DFT results

r2SCAN+U run on Fr4InCrCl8 (Cmmm) finished: atomic volume = 36.0 A^3/atom
r²SCAN run on ZrNi4Al8 (I4/mmm) finished: atomic volume = 13.7 A^3/atom
rev-vdW-DF2 run on AgCu2In (P-6m2) finished: atomic volume = 18.3 A^3/atom
GGA-PBE run on rock-salt TiC (Fm-3m) finished: atomic volume = 10.2 A^3/atom [measured: volume 10.13 Å³/atom (diffraction)]
r2SCAN+rVV10 run on BaSrHf2O6 (Pmma) finished: atomic volume = 14.0 A^3/atom
PET-OMat-S (machine-learned potential) run on half-Heusler lithium zinc arsenide (F-43m) finished: atomic volume = 17.7 A^3/atom
r²SCAN run on Ca2ScNbO6 (C2/m) finished: atomic volume = 12.3 A^3/atom
optB88-vdW run on otavite (cadmium carbonate) (R-3c), uniaxial strain ε = +1.5% along [0001] finished: atomic volume = 11.9 A^3/atom [measured: unstrained CdCO3 (R-3c): volume 11.39 Å³/atom (diffraction)]
r²SCAN run on YNiBC (P4/nmm) finished: atomic volume = 12.0 A^3/atom
r²SCAN run on Co2IrPd2 (I4/mmm) finished: atomic volume = 13.5 A^3/atom
r²SCAN run on LuHf2Ir3Sn3 (Imm2) finished: atomic volume = 21.7 A^3/atom
r²SCAN run on Y2UO6 (P-3m1) finished: atomic volume = 12.8 A^3/atom
r2SCAN+rVV10 run on Na3LuF6 (R3) finished: atomic volume = 13.9 A^3/atom
MACE-MPA-0 (machine-learned potential) run on TaNbP2 (P-6m2) finished: atomic volume = 15.5 A^3/atom
SevenNet-l3i5 (machine-learned potential) run on B1 scandium monoselenide, uniaxial strain ε = -0.75% along [110] finished: atomic volume = 20.5 A^3/atom [measured: unstrained ScSe (Fm-3m): volume 20.09 Å³/atom (diffraction)]
GGA-PBE run on Nb3Sb (Pm-3n) finished: atomic volume = 18.5 A^3/atom [measured: volume 18.24 Å³/atom (diffraction)]
r²SCAN run on LaPtAs (P63/mmc) finished: atomic volume = 22.6 A^3/atom
r2SCAN+U run on Tl2MnVCl6 (R-3) finished: atomic volume = 25.0 A^3/atom
r²SCAN run on Mn2CuBe6 (P-3m1), nonmagnetic calculation finished: atomic volume = 8.6 A^3/atom
r²SCAN run on La5P2S3 (I4/mmm) finished: atomic volume = 26.5 A^3/atom
r²SCAN run on Nb2Be2Si (Fdd2) finished: atomic volume = 12.7 A^3/atom
GGA-PBE run on rock salt magnesium sulfide, at a pressure of 10 GPa finished: atomic volume = 16.4 A^3/atom [measured: MgS (Fm-3m) at ambient pressure: volume 17.61 Å³/atom (diffraction)]
HSE06+D3 run on MoSe2 (C2/m) finished: atomic volume = 19.1 A^3/atom
GGA-PBE run on AuCu3Sn4 (P-3m1) finished: atomic volume = 20.4 A^3/atom